Calculated properties

We ran r2SCAN+rVV10 on amorphous hafnium aluminum yttrium oxynitride (Hf0.56Al0.24Y0.2O1.362N0.279) (remark: a learned potential made the glass) and found that its mean Born charge (Al) is 2.92 e, its mean Born charge (Hf) is 4.72 e, its mean Born charge (N) is -2.93 e, its mean Born charge (O) is -2.43 e and its mean Born charge (Y) is 3.91 e.
When magnesium gallium selenide in P-42m is calculated with r2SCAN, the volume is 25.4 Å³/atom.
We ran r2SCAN+SOC on VRh in Pmma (same cell size and shape as TaRh) and found that its density of states within about 0.4 eV of the Fermi level is 1.308 states/eV per atom.
We ran HSE06 on SrAg2Te2 in C2/c and found that its lattice constant a is 5.089 Å, its lattice constant b is 17.87 Å, its lattice constant c is 6.995 Å, its density is 5.844 g/cm³, its mean distance to the nearest neighbour is 2.866 Å and its β of the conventional cell is 93.58 °.
We ran r2SCAN with HSE06 band edges on S_Al in AgAlSeS in Cc and found that its transition level above valence band (+1/0) is 0.58 eV, its transition level below conduction band (+1/0) is 2.10 eV, its transition level above valence band (0/-1) is 1.21 eV, its transition level below conduction band (0/-1) is 1.48 eV, its transition level above valence band (-1/-2) is 1.79 eV and its transition level below conduction band (-1/-2) is 0.89 eV.
When C10H23NOZn in P-1 is calculated with r2SCAN+rVV10, the quadrupole coupling size (Zn) is 39.2 MHz, the highest NQR line (Zn) is 11.6 MHz, the field gradient Vzz (O) is 15.5 ×10²¹ V/m², the field gradient's asymmetry (O) is 0.50, the quadrupole coupling size (O) is 9.57 MHz and the highest NQR line (O) is 2.75 MHz.
We ran r2SCAN+rVV10 on C3H7ClN6 in C2/m and found that its energy above hull is 16 meV/atom, its cohesive energy is 4.43 eV/atom and its density is 1.67 g/cm³.
When P_Si in Cu2MgSiTe3S in Cm is calculated with HSE06, the transition level above valence band (+1/0) is 0.85 eV, the transition level below conduction band (+1/0) is 0.87 eV, the transition level above valence band (0/-1) is 1.09 eV and the transition level below conduction band (0/-1) is 0.63 eV.
When SrCuSF in P4/nmm is calculated with r2SCAN+rVV10, the volume is 16.5 Å³/atom. Measurements on SrCuSF (P4/nmm) find a volume of 16.94 Å³/atom (diffraction).
When MnFePd6 in P4/mmm is calculated with r2SCAN, the interband ε2 (3 eV) is 15 and the interband ε2 (5 eV) is 5.2.
We ran r2SCAN on hcp silver and found that its density is 10.33 g/cm³, its energy above competing phases is 6 meV/atom, its cohesive energy is 2.86 eV/atom and its states at Fermi level is 0.27 per eV per atom. Experiment gives Ag (Fm-3m) a cohesive energy of 2.95 eV per atom (0 K). Experiment gives Ag (phase not stated) a density of 10.5 g/cm³ (293 K, cubic).
We ran HSE06 on ruarsite (RuAsS) and found that its computed band gap is 1.59 eV. As measured, it has an optical gap of 1.2 eV (arsenopyrite type, 298 K, approximate, diffuse reflectance).
When electrons in InAsF6 in R-3 is calculated with r2SCAN+SOC, the Seebeck coefficient at 600 K (doping 1e+18 per cm³) is -660 μV/K, the Seebeck coefficient at 600 K (doping 1e+19 per cm³) is -462 μV/K, the Seebeck coefficient at 600 K (doping 1e+20 per cm³) is -268 μV/K and the Seebeck coefficient at 600 K (doping 1e+21 per cm³) is -104 μV/K.
We ran r2SCAN on CoMn2Te4 in Fd-3m and found that its site moments (Co) is -2.11 μB, its site moments (Mn) is 4.01 μB and its site moments (Te) is -0.12 μB.
When TiVAu in P4/nmm is calculated with r2SCAN, the log moment slope with log volume is 2.86 and the hydrostatic bulk modulus is 130 GPa.
When Pt2Ge2TeS in P21 (at 10 GPa) is calculated with PBEsol, the lowest optical phonon at the zone centre (negative if imaginary) is 92.39 cm⁻¹.
We ran r2SCAN on MgZnBeO3 in C2/c and found that its computed band gap is 3.60 eV.
We ran r2SCAN on ZrMoAl6 in P4/mmm and found that its shear modulus is 99 GPa and its Young's modulus is 236 GPa.
When NaSbCl2F4 in P4_2/m is calculated with r2SCAN shifted to the HSE06 gap, the refractive index at long wavelengths is 1.52, the electronic permittivity is 2.32, the refractive index at 589 nm is 1.54, the birefringence at long wavelengths is 0.070, the birefringence at 589 nm is 0.076 and the Abbe number is 49.
When Sn_In in In2SnO5 in Cmcm (defect formation energy minimized over growth conditions) is calculated with r2SCAN with HSE06 band edges, the formation energy with Fermi level in mid gap is -1.50 eV.
We ran HSE06 on YAgGe2S4 in P2/m and found that its computed band gap is 1.13 eV.
We ran r2SCAN+U on MgZnCoF6 in P-31c and found that its energy above hull is 34 meV/atom and its density is 4.35 g/cm³.
When In2SiO5 in Pnnm is calculated with HSE06, the electronic permittivity is 3.00, the lowest optical vibration at Γ is 69 cm⁻¹ and the highest vibration at Γ, with the longitudinal shift is 1003 cm⁻¹.
When Sc5Te8 in C2/m is calculated with r2SCAN+rVV10, the bulk modulus is 39 GPa.